Computed values

According to r²SCAN, Ho₂Mo₂C₃ (C2/m, no. 12) has a volume of 14.6 Å³ per atom. In the lab, Ho2Mo2C3 (C2/m) shows a volume of 14.50 Å³/atom (diffraction).
At the a fit to the RPA's screening (on r2SCAN's bands) level, monoclinic sodium antimony disulfide (C2/c, no. 15) shows an inverse range of the screening of 1.18 Å⁻¹.
At the r2SCAN+rVV10 level, Li4CuMnO4 (P2/m) shows a density of states within about 0.2 eV of the Fermi level of 0.271 states/eV per atom, a spin polarisation near the Fermi level of -100 % and a largest spin moment on one atom of 3.132 μB.
According to r²SCAN, Rb₃TlF₆ (Fm3̄m, no. 225) has an electronic permittivity of 2.09, a lowest optical vibration at Γ of -96 cm⁻¹ and a highest vibration at Γ, with the longitudinal shift of 493 cm⁻¹.
At the GGA-PBEsol level, neutral hydrogen at an interstitial site in α-cristobalite silicon dioxide (periodic cell with 24 atoms) shows a net spin moment of the cell of 1 μB.
According to PBEsol, harmonic, Zn2AlSbN4 (Pc) has a top of the phonon spectrum by PBEsol of 775 cm⁻¹, a most imaginary phonon (negative, or 0 if there is none) by PBEsol of 0 cm⁻¹, a lowest optical phonon at Γ (negative if imaginary) by PBEsol of 106 cm⁻¹, a mean frequency of Sb's vibrations by PBEsol of 206 cm⁻¹ and a mean force constant of Sb by PBEsol of 468 N/m.
According to BSE on r2SCAN, (HF)₄(NF₃) (P1, no. 1) has a linear dichroism of the N K edge of 12.316 Mb and a depth of the N K edge's first peak under the conduction band by the Bethe-Salpeter equation of 9.5 eV.
At the RPBE level, Ba2NH (R-3m) (+0.5% biaxial strain in the (0001) plane) shows a calculated band gap of 1.45 eV.
According to r2SCAN+D4 with independent particles and HSE06's gap, where absorption reaches 1 per μm, cuprous mercuric iodide (I4̄, no. 82) (gap: HSE06, wavelength: 589, thickness: 500) has a photon energy at which absorption reaches 1 per μm of 1.76 eV.
According to GW (G0W0@PBE), cubic potassium bismuthide (Fm3̄m, no. 225) has a calculated band gap of 0.69 eV.
According to WC, BaRh₂ (Fd3̄m, no. 227) has a density of states within about 0.2 eV of the Fermi level of 1.276 states/eV per atom and a largest spin moment on one atom of 0.000 μB.
According to GGA-PBEsol, BAlP₂ (P3m1, no. 156) has an elastic Debye temperature of 685.8 K.
According to PW91, YScInN₃ (I4mm, no. 107) has a hole mass (harmonic mean over directions) of 0.364 m_e.
At the r²SCAN level, NbRh (P4/mmm) shows a volume of 15.6 Å³ per atom. Measurements on it find a volume of 15.38 Å³/atom (diffraction).
At the GGA-PBE level, zirconium carbosulfide MAX phase shows a density of 6.07 g/cm³, an energy above competing phases of -127 meV/atom, a cohesive energy of 7.22 eV/atom and a states at Fermi level of 0.18 per eV per atom. Measurements on it find a density of 6.2 g/cm³ (theoretical density from lattice parameters).
At the r2SCAN+rVV10 level, LiSrAs (Pnma) shows a hole mass in the heaviest direction of 0.97 mₑ, a holes' distance to the next band at their edge of 0.11 eV, an electrons' least distance to the next band, among the states near their edge of 0.40 eV, a holes' least distance to the next band, among the states near their edge of 0.04 eV and a mean mass of the heavier carrier of 0.49 mₑ.
According to EAM (force field), Ag₂CuAl (I4̄m2, no. 119) has a volume of 15.8 Å³ per atom.
According to r²SCAN, lithium rhodanide (Pnma, no. 62) has a volume of 15.1 Å³ per atom.
According to r2SCAN+D4, thiocyanogen (C2/c, no. 15) has a density of 1.68 g/cm³ and an energy above competing phases of 555 meV/atom.
At the r²SCAN level, TaNb₂CN₂ (P3m1, no. 156) shows a resistivity times mean free path, ρλ (along c) of 59.35 10⁻¹⁶ Ω m².
According to r2SCAN, harmonic, fcc scandium dihydride has a lowest optical phonon at Γ (negative if imaginary) by r2SCAN of 998 cm⁻¹, a highest phonon at Γ without the LO shift by r2SCAN of 1231 cm⁻¹, a lowest phonon among the waves that double the cell (negative if imaginary) by r2SCAN of 179 cm⁻¹, a most imaginary phonon (negative, or 0 if there is none) by r2SCAN of 0 cm⁻¹, a top of the phonon spectrum by r2SCAN of 1269 cm⁻¹ and a mean phonon frequency by r2SCAN of 811 cm⁻¹.
According to PET-OMat-S (machine-learned potential), 2H-gallium(III) phosphide (remark: without LO-TO splitting) has a highest zone-center phonon frequency of 349 cm⁻¹. Experimentally, GaP (F-43m) has a highest zone-centre phonon of 366 cm⁻¹ (300 K, infrared reflectivity).
According to VASP (PBEsol with hybrid band edges), a crystal of GaP grown at anion share 0.55 and a temperature of 1000 °C, with zinc doping of 10^19.5 per cm³ has a log10 of the holes per cm³ of 19.37, an acceptor level of 0.0451 eV and a supersaturation of -0.134 eV.
According to r²SCAN, HfSb2O6 (P3) has a calculated Kane energy of the transition across the least direct gap of 1.25 eV.